* SnGeTe2 (R3m): r²SCAN+rVV10 and r²SCAN stiffness coefficient c11 64.3 GPa, stiffness coefficient c12 23.3 GPa, stiffness coefficient c13 15.3 GPa, stiffness coefficient c33 28.8 GPa, stiffness coefficient c44 13.5 GPa, stiffness coefficient c14 -4.1 GPa
* Ac6TcO12 (R-3): DFT (r2SCAN) 6d-projected electron count per Ac site in the occupied bands 1.0, barycentre of the filled part of the Ac 6d band referenced to the valence band edge Ev -3.01 eV, 5f-projected electron count per Ac site in the occupied bands 0.4, barycentre of the filled part of the Ac 5f band referenced to the valence band edge Ev -2.38 eV, 4d-projected electron count per Tc site in the occupied bands 4.3, barycentre of the filled part of the Tc 4d band referenced to the valence band edge Ev -5.10 eV
* orthorhombic SiS2 (Ibam): vdW-DF-cx E_form -0.66 eV atom⁻¹; vs experiment: formation enthalpy = -250 kJ/mol (298 K, thermochemical tables)
* Ti₂CBi (R3̄m, no. 166): DFT (r2SCAN) 3d-projected electron count per Ti site in the occupied bands 2.8, occupied Ti 3d band center relative to the Fermi level -2.43 eV, 2p-projected electron count per C site in the occupied bands 3.4, occupied C 2p band center relative to the Fermi level -3.65 eV, 6s-projected electron count per Bi site in the occupied bands 1.8, occupied Bi 6s band center relative to the Fermi level -11.67 eV